Calculated properties

Q: What does HSE06 give for N1 Np1 (Fm-3m) (remark: doubtful)?
A: The volume per atom is 15 Å3/atom.

Task: estimate the r2SCAN+rVV10 result for Sc2 Te3 (P3m1).
Answer: volume per atom 34 Å3/atom
Experimentally, Sc2 Te3 (Fddd) has a volume of 29.41 Å³/atom (298 K, diffraction).

Task: estimate the r2SCAN result for B1 Hf3 Si3 Ti2 (P63/mcm).
Answer: volume per atom 16 Å3/atom

Task: estimate the GFN1-xTB (tight binding) result for Ga5P3As2 (I-4m2).
Answer: volume per atom 23 Å3/atom

Task: estimate the r2SCAN+rVV10 result for Cs2Mg3GeAs4 (C222).
Answer: volume per atom 28 Å3/atom

Task: estimate the r2SCAN result for Ag4 Ge2 Sr1 (Cmmm).
Answer: volume per atom 20 Å3/atom

Task: estimate the r2SCAN+rVV10 result for Sr2Sb2S5 (Ima2).
Answer: volume per atom 28 Å3/atom

Task: estimate the LDA+SOC result for PdSe2 (Pa-3) (+2% uniaxial strain along [010]).
Answer: volume per atom 19 Å3/atom
In the lab, unstrained PdSe2 (Pbca) shows a volume of 21.20 Å³/atom (diffraction).

Task: estimate the PBEsol result for Al1 Fe14 Sn1 (Cmmm) (-1% biaxial strain in the (010) plane).
Answer: volume per atom 11 Å3/atom

Q: What does LDA give for C1 S2 (P-3m1)?
A: The volume per atom is 13 Å3/atom.

Task: estimate the r2SCAN+rVV10 result for Fe2 S1 Se1 (P4mm).
Answer: volume per atom 20 Å3/atom

Task: estimate the r2SCAN result for Al12 Mg16 Pd1 (Cm).
Answer: volume per atom 19 Å3/atom

Q: What does HSE06+D3(BJ) give for Au1 F6 N1 O2 (P2/m) (at 1.5 GPa)?
A: The volume per atom is 13 Å3/atom.

Q: What does HISS+SOC give for Cd1 Hg3 Te4 (I-42m) (-1% biaxial strain in the (100) plane)?
A: The volume per atom is 34 Å3/atom.

Q: What does r2SCAN give for Cr1 Pd3 Pt12 (P4/mmm)?
A: The volume per atom is 15 Å3/atom.

Q: What does r2SCAN give for Ca2 N4 Ta1 Y1 (P2/m)?
A: The volume per atom is 13 Å3/atom.

Task: estimate the r2SCAN+rVV10 result for Au1 P1 Se3 Sn1 (P-1).
Answer: volume per atom 27 Å3/atom

Q: What does r2SCAN+U give for Co3 Mg1 O6 (C2)?
A: The volume per atom is 10 Å3/atom.

Q: What does r2SCAN+rVV10 give for Au3 Ba7 Sr1 (Cm)?
A: The volume per atom is 51 Å3/atom.

Task: estimate the r2SCAN result for Nd2Ta2O7Cl2 (C2/m).
Answer: volume per atom 15 Å3/atom

Q: What does SevenNet-l3i5 (machine-learned potential) give for CuSnBi (R-3m) (at 3 GPa)?
A: The volume per atom is 24 Å3/atom.

Q: What does PET-MAD-S 1.6 (machine-learned potential) give for rhombohedral perovskite LaAlO3 (+2% uniaxial strain along [11-20])?
A: The volume per atom is 11 Å3/atom.
Experiment gives unstrained LaAlO3 (R-3c) a volume of 10.85 Å³/atom (diffraction).

Task: estimate the r2SCAN result for Ag2 Eu3 In9 (Immm).
Answer: volume per atom 26 Å3/atom

Task: estimate the revPBE+D3 result for 1T-CrTe2 (P-3m1) (remark: D3 may have made this false).
Answer: volume per atom 23 Å3/atom

Task: estimate the rigid-ion Morse (force field) result for normal spinel MgAl2O4 (-1.6% biaxial strain in the (111) plane).
Answer: volume per atom 9 Å3/atom
As measured, unstrained MgAl2O4 (Fd-3m) has a volume of 9.42 Å³/atom (diffraction).

Task: estimate the r2SCAN+rVV10 result for Tl3InSn3S8 (R-3m).
Answer: volume per atom 25 Å3/atom

Q: What does r2SCAN give for Ag3 S4 Sb1 (I-42m)?
A: The volume per atom is 24 Å3/atom.

Q: What does r2SCAN give for Ni5Pd3 (R-3m)?
A: The volume per atom is 12 Å3/atom.

Task: estimate the r2SCAN+rVV10 result for C19H14ClCuN3O (P-1).
Answer: volume per atom 10 Å3/atom

Task: estimate the PBEsol result for Cs1 H4 Pd1 Rb1 (P-4n2).
Answer: volume per atom 22 Å3/atom

Task: estimate the PBEsol result for Ge6 K1 (Cmcm).
Answer: volume per atom 23 Å3/atom

Task: estimate the r2SCAN result for Tc2 Ti1 (I4/mmm).
Answer: volume per atom 15 Å3/atom